Formula  Symmetry  Case  Theory  Electron work function [eV]  observed
AlPdTi  P6_3/mmc, #194  (0001) surface plane, top layer a half-occupied layer of Ti, then PdAl  r2SCAN  3.58  -
antiperovskite CuMn3N  Pm-3m, #221  (111) surface plane  r2SCAN  4.64  -
Ga4Ti2Zr  I4/mmm, #139  (101) surface plane  r2SCAN  4.51  -
Be2Ni7Er3  R-3m, #166  (10-14) surface plane, spin polarization neglected  r2SCAN  3.44  -
VCr2C2  Cmcm  (011) surface, no spin  PBEsol  4.19  -
Hf2B2N  R-3m, #166  (01-15) surface plane  PBEsol  3.63  -
YCoNi  Imma  (031) surface  r2SCAN  3.30  -
Ca3Ni7B2  R-3m  (01-12) surface, ending in half a plane of Ni over CaNi  r2SCAN  3.29  -
BaFe2As2  I4/mmm  (001) surface, ending in half a plane of Ba over As  r2SCAN  1.12  work function = 1.8 eV (122-type iron arsenide, (001) face, photoemission spectroscopy)
ScIr3B2  P6/mmm  (10-10) surface, ending in half a plane of ScIr over B  r2SCAN  4.30  -
Pd2Pt4V  C2/m, #12  (110) surface plane, 3.5 Å thick film  PBEsol  5.03  -
Ga4Mn3  C2/m, #12  (11-3) surface plane  r2SCAN  4.47  -
ScRhGe  Pnma  (210) surface  r²SCAN+rVV10  4.33  -
MnPrSi  P4/nmm, #129  (001) surface plane, top layer Pr, then Si  r2SCAN  2.57  -
Ti2V2C3  C2/m  (31-1) surface  r2SCAN  4.14  -
Zn3Ir2NiLa3  P-62m, #189  (11-20) surface plane, top layer a half-occupied layer of Zn, then 2 La  r2SCAN  2.50  -
In3Au2  P-3m1, #164  (01-12) surface plane  r2SCAN  4.27  -
TiRh4Zn2Al  P4/mmm  (001) surface, ending in half a plane of ZnAl over 2 Rh  r2SCAN  4.31  -
Zr4BTe4  C2/m, #12  (010) surface plane, 5.6 Å thick film  PBEsol  4.11  -
AuRhLa2  P2_1/m, #11  (001) surface plane  r2SCAN  2.30  -
Ru4WSc3  R-3m, #166  (12-38) surface plane  r2SCAN  3.61  -
Hf5Al2C3  R-3m  (0001) surface, ending in Al over Hf and C  r2SCAN  4.27  -
Co4Nb4Si7  I4/mmm, #139  (101) surface plane, top layer Si (out of NbSi3), then Si  r2SCAN  4.55  -
RhIr4  I4/m, #87  (110) surface plane, 4.3 Å thick film  r²SCAN+SOC  5.11  -
Pb3NaTe4  Cmmm, #65  (201) surface plane  r²SCAN+rVV10  5.11  -
Pt5Cu7  C2/m  (010) surface, 4.0 Å film  PBEsol  4.90  -
CuGePS  R3m  (0001) surface, ending in Cu over S  r2SCAN  3.64  -
Zn2Au2MgBa  P-3m1, #164  (10-10) surface plane, top layer AuZn, then BaMg  r2SCAN  3.82  -
Rh2CaGe2  I4/mmm, #139  (103) surface plane, top layer Rh, then Ge  r2SCAN  4.07  -
W3MoTe2Se4S2  P3m1  (0001) surface, ending in S over W, S, Se and Mo  r²SCAN+rVV10  4.90  -
Ga2Ru3V3  R3m, #160  (11-20) surface plane, 6.3 Å thick film  PBEsol  4.66  -
Al2Co3Fe  P4/mmm, #123  (001) surface plane, top layer Co, then Fe  r2SCAN  4.14  -